DFT results

| crystal | space group | measured | functional | remark | result |
|---|---|---|---|---|---|
| defect chalcopyrite ZnAl2Se4 | - | density 4.37 g/cm³ (chalcopyrite type) | PBE | - | density 4.16 g cm⁻³; formation energy with respect to competing phases -15 meV/atom; E_coh per atom 3.47 eV per atom |
| FeScO3 | R-3 | FeScO3 (R3c): ordered moment 3.71 μB (for Fe, roughly, at 5 K) | r2SCAN+U | - | largest atomic magnetic moment 3.98 Bohr magnetons; saturation magnetization 0.00 T; energy of the lowest non-ferromagnetic order relative to the ferromagnetic state -6 meV per magnetic atom |
| NaCaBi | Cmc21 | - | a learned potential, on a structure that the potential relaxed and DFT didn't | - | mean atomic volume of the structure optimised with a machine-learned potential and not with DFT 29.25 Å3/atom; E_f (MLIP energy and geometry, not DFT-relaxed) -0.716 eV per atom; ML-potential decomposition energy (negative if stable, structure relaxed by the potential and not by DFT) 65 meV/atom |
| CsLuGeO4 | Pna21 | - | r2SCAN | - | density 5.10 g cm⁻³; formation energy with respect to competing phases 72 meV/atom; E_coh per atom 5.44 eV per atom |
| PtTe | P4_2/mmc | PtTe (P63/mmc): volume 19.93 Å³/atom (diffraction) | LDA | - | volume per atom 25.9 Å3/atom |
| calcite-type FeBO3 | - | - | r2SCAN+U | - | heat of formation -2.19 eV per atom |
| InAl2As3 | P3m1 | - | PBEsol | without LO-TO splitting | highest-frequency Γ mode without LO–TO splitting 363 cm-1 |
| rock-salt MgS | - | - | LDA | - | calculated minimum direct band gap 3.587 eV |